First-principles data

r²SCAN predicts that a random alloy of Gd0.125Y0.875TaO4 (C2/c) has a volume of 12.3 A^3/atom.
r²SCAN gives La9AlGe3S21 (R3) a volume of 24.0 A^3/atom.
PBEsol predicts that KIrSe2 (R3m) has a volume of 22.5 A^3/atom.
r²SCAN predicts that LaNiO3 (Imma) has a volume of 11.1 A^3/atom. In experiments on LaNiO3 (R-3c), the volume is 11.25 Å³/atom (diffraction).
r²SCAN gives MgBe2Te3 (Cc) a volume of 26.0 A^3/atom.
r²SCAN predicts that Heusler ScAg2In has a volume of 19.1 A^3/atom. In the lab, ScAg2In (Fm-3m) shows a volume of 18.97 Å³/atom (diffraction).
r²SCAN predicts that Y2NiRh3As4 (P-4m2) has a volume of 17.4 A^3/atom.
r2SCAN+rVV10 gives Ba4SiP4 (P-43n) a volume of 30.7 A^3/atom.
r2SCAN+SOC gives HfC2 (P6/mmm) a volume of 9.7 A^3/atom.
PBEsol gives Pb2SnS2Te (P-3m1) (at 6 GPa) a volume of 24.9 A^3/atom.
r²SCAN gives ScZr5Ru6 (Cmmm) a volume of 17.2 A^3/atom.
LAK gives ZrSc3N4 (Pm-3m) a volume of 11.8 A^3/atom.
HSE06 predicts that LaZrGe (P4/nmm) has a volume of 26.0 A^3/atom.
revTPSS predicts that TaRu5Al4 (P4/mmm) has a volume of 13.8 A^3/atom.
MS1 predicts that Sc4FeZn3 (P4/mmm) has a volume of 18.0 A^3/atom.
r²SCAN gives Ag2P3O9 (P6_3/mcm) a volume of 13.2 A^3/atom.